Compound & Space group & Case & Method & Volume [Å³/atom] & experiment \\
\hline
orthorhombic PtNi & Amm2 & -0.5% [001] uniaxial strain & r²SCAN & 13.3 & - \\
cubic TiAg3NaS4 & P-43m & - & DFT-LDA & 22.2 & - \\
orthorhombic titanium monoselenide (TiSe) & Pnma & - & r²SCAN & 17.6 & volume = 17.56 Å³/atom (diffraction) \\
Mn2NiGe & P4/mmm & - & r²SCAN & 13.1 & - \\
monoclinic Ga2InSc6S3 & C2/m & - & GGA-PBEsol & 19.1 & - \\
hexagonal GaHg3AsSCl4 & P63mc & - & r²SCAN+rVV10 & 26.9 & - \\
Pd3Te2Se6 & R-3 & - & r²SCAN & 23.4 & - \\
La2CoRhO6 & C2/m & - & r²SCAN+U & 12.3 & - \\
orthorhombic TlBa2Cu2CmO7 & Pmm2 & - & r²SCAN & 14.7 & - \\
orthorhombic La3P2Se & Immm & - & r²SCAN+rVV10 & 27.7 & - \\
monoclinic TlZnSO4Cl & P21/c & - & r²SCAN & 17.5 & volume = 17.54 Å³/atom (diffraction) \\
rhombohedral Sn4Au6CaSr3 & R-3m & - & r²SCAN & 24.6 & - \\